Computed values

Calculations on CsH2N (space group P1) with DFT (PBEsol) yield a computed band gap of 1.79 eV.

Calculations on popovite (Cu5O2(AsO4)2) (temperature: 300 K) with r2SCAN meta-GGA yield a lattice thermal conductivity within one 100 nm grain (a) of 2.4 W/(m K), a lattice thermal conductivity within one 100 nm grain (b) of 1.9 W/(m K) and a lattice thermal conductivity within one 100 nm grain (c) of 1.8 W/(m K).

Calculations on SrCdInBi2 (space group R-3m) with r2SCAN meta-GGA yield a shear modulus of 17 GPa and a Young's modulus of 45 GPa.

With r²SCAN+U, we obtain for Ac2ScMoO6 (space group P21/c) a sizes of spin moments (with spin-orbit coupling, Mo) of 1.71 μB.

Calculations on Cu2V2O7 (space group C2/m) with r²SCAN+U yield a mean Bader charge (Cu) of 1.31 e, a mean Bader charge (V) of 2.32 e and a mean Bader charge (O) of -1.04 e.

With r²SCAN with spin–orbit coupling, we obtain for holes in Bi2TeS5 (space group Cmcm) (remark: The undoped crystal's own electrons and holes change the coefficient by 10 μV/K or more up to 10¹⁹ per cm³ at 600 K and up to 10²⁰ at 900 K, and the second set's often at heavier doping and lower temperature too. Those values, of which some even have their sign reversed, hang on the gap, and on giving electrons and holes the same relaxation time. r2SCAN usually makes a gap too narrow. HSE06 gives these bands a gap of 0.59 eV) a Seebeck coefficient at 600 K (doping 1e+18 per cm³) of -189 μV/K, a Seebeck coefficient at 600 K (doping 1e+19 per cm³) of 267 μV/K, a Seebeck coefficient at 600 K (doping 1e+20 per cm³) of 263 μV/K and a Seebeck coefficient at 600 K (doping 1e+21 per cm³) of 94 μV/K.

With r2SCAN meta-GGA, we obtain for FeNi6Zn5 (space group Cmmm) a plasma frequency of 3.62 eV, a rms Fermi velocity of 4.07 ×10⁵ m/s, a resistivity times mean free path of 16.9 ×10⁻¹⁶ Ω m², a lowest plasma frequency of 2.88 eV, a highest plasma frequency of 4.60 eV and a resistivity times mean free path along best axis of 11.0 ×10⁻¹⁶ Ω m².

With optB88-vdW, we obtain for LaMnTiPb2 (space group I-4m2) (remark: not the ground state; doubtful) a magnetic moment of 0.43 μB per atom.

Calculations on BaRuAl3 (space group Pm-3m) with r2SCAN meta-GGA yield an electrons per atom (filled shells, Ba 5p) of 5.9, a band centre from the Fermi level (filled shells, Ba 5p) of -13.83 eV, an electrons per atom (filled shells, Ru 4d) of 7.7, a band centre from the Fermi level (filled shells, Ru 4d) of -3.12 eV, an electrons per atom (filled shells, Al 3p) of 2.1 and a band centre from the Fermi level (filled shells, Al 3p) of -2.80 eV.

Calculations on InF2 (space group C2/c) with r2SCAN meta-GGA yield a mean Bader charge (In) of 1.57 e and a mean Bader charge (F) of -0.79 e.

Calculations on CmIn (space group P4/mmm) with r2SCAN meta-GGA yield an electrons per atom (filled shells, In 5p) of 2.0 and a band centre from the Fermi level (filled shells, In 5p) of -1.97 eV.

With r²SCAN+U, we obtain for Ba2Mo2F11 (space group P32) an energy above hull of 105 meV/atom and a density of 4.56 g/cm³.

With GLLB-SC, we obtain for Sn3SiGe2N8 (space group Cm) a hole mass (harmonic mean over directions) of 0.824 m_e.

With r²SCAN+rVV10, we obtain for K2TlLaI6 (space group R3) an electrons per atom (filled shells, La 4f) of 0.2, a band centre from the valence band top (filled shells, La 4f) of -0.87 eV, an electrons per atom (filled shells, I 5p) of 5.5 and a band centre from the valence band top (filled shells, I 5p) of -1.21 eV.

Calculations on Ni4Cu3 (space group I4/mmm) ((001)-plane biaxial strain: -0.75%) with DFT (PBEsol) yield a volume of 10.7 Å³ per atom.

Calculations on CeIr2 (space group Fd-3m) with r2SCAN meta-GGA (remark: the magnetic order is undecided) yield a lead of parallel spins over the best other order of 3 meV per magnetic atom.

With mBJ, we obtain for B3PAsSb (space group Imm2) an electron effective mass of 0.37 electron masses.

Calculations on CuInAl4Se8 (space group C2) (temperature: 300 K) with r2SCAN meta-GGA yield a lattice thermal conductivity of 5.2 W/(m K), an isotopically pure lattice thermal conductivity of 5.3 W/(m K), a lattice thermal conductivity in 100 nm grains of 2.5 W/(m K), a lattice thermal diffusivity of 3.4 mm²/s, an isochoric heat capacity of 1.53 MJ/(m³ K) and a heat capacity weighted anharmonic linewidth percent of frequency of 1.3.

Calculations on ZrMnC (space group P-62m) with r2SCAN meta-GGA yield a unscreened plasma energy of free electrons of 2.57 eV, a least unscreened plasma energy over polarisations of 1.87 eV, a lowest plasmon of 19.74 eV, a sunlight absorbed by an opaque piece of 48 %, a daylight through a 10 nm film of 20 % and a width of hyperbolic range of 0.00 eV.

With r²SCAN+rVV10, we obtain for Ba2GeN (space group Pnma) a mean Bader charge (Ba) of 1.20 e, a mean Bader charge (Ge) of -0.76 e and a mean Bader charge (N) of -1.65 e.

With r2SCAN meta-GGA, we obtain for TaPt (space group P4/mmm) a field gradient's asymmetry (Ta) of 0.00.

Calculations on beta-Ta3Ge with r2SCAN meta-GGA yield a volume of 17.2 Å³ per atom.

With r2SCAN meta-GGA, we obtain for the (001) surface plane of Sc2Ti2SbAs (space group I4mm) (Sc-terminated, with Sb beneath and, on the other side, Sc-terminated, with As beneath) a mean surface energy of 1.06 J/m² and a mean tensile surface stress averaged over directions of -0.6 N/m.

Calculations on LaZnGe (space group P-6m2) with r2SCAN meta-GGA yield a reflectance (450 nm) of 43 %, a reflectance (550 nm) of 39 %, a reflectance (633 nm) of 40 % and a reflectance (650 nm) of 43 %.

Calculations on Hf2CuZn3 (space group Pmm2) with r2SCAN meta-GGA yield a colour CIELAB (L*) of 77, a colour CIELAB (a*) of 1, a colour CIELAB (b*) of 9 and a colour CIELAB (C*) of 9.

Calculations on LaCo2B2 (space group I4/mmm) with HSE06 hybrid DFT yield a computed band gap of 0.00 eV. In experiments on it, the band gap is 0 eV (metallic, no gap).

With r2SCAN meta-GGA, we obtain for PbY2O5 (space group Pbam) a volume of 12.4 Å³ per atom.

With HSE06 hybrid DFT, we obtain for a W-for-Hf substitution in amorphous Al25Hf12.5O62.5 (at.%) (site-averaged) (remark: this method missed its lab check; a learned potential made the glass) a vertical level above valence band (charge 0 to +1) of 2.25 eV, a vertical level below conduction band (charge 0 to +1) of 3.48 eV, a vertical level above valence band (charge 0 to -1) of 5.82 eV, a vertical level below conduction band (charge 0 to -1) of -0.04 eV, a vertical level above valence band (charge -1 to 0) of 3.30 eV and a vertical level below conduction band (charge -1 to 0) of 2.43 eV.

Calculations on electrons as charge carriers in W7MoSe16 (space group P-6m2) with HSE06 with spin–orbit coupling yield a Seebeck coefficient at 600 K (doping 1e+18 per cm³) of -662 μV/K, a Seebeck coefficient at 600 K (doping 1e+19 per cm³) of -465 μV/K, a Seebeck coefficient at 600 K (doping 1e+20 per cm³) of -271 μV/K and a Seebeck coefficient at 600 K (doping 1e+21 per cm³) of -110 μV/K.

Calculations on K4CdP2 (space group R-3m) with HSE06 hybrid DFT yield an electronic permittivity of 4.34, a refractive index of 2.08, a birefringence of 0.347, a reflectance below the gap of 0.123 and an electronic polarisability of 31.1 Å³ per formula unit.

Calculations on Rb3K2HgSb2 (space group R-3m) with r2SCAN meta-GGA yield a density of 3.833 g/cm³, a mean distance to the nearest neighbour of 3.399 Å, a lattice constant a of 6.134 Å, a lattice constant c of 31.06 Å and a mean distance from the Hg site to its 2 nearest neighbours of 2.864 Å.

Calculations on a Si-for-Ga substitution in Zn2GaPN4 (space group I-4) (atomic chemical potentials pinned by the products of host decomposition) with r²SCAN with HSE06 band edges yield a formation energy with Fermi level at valence band top (charge +1) of -1.69 eV and a formation energy with Fermi level at valence band top (charge 0) of 2.15 eV.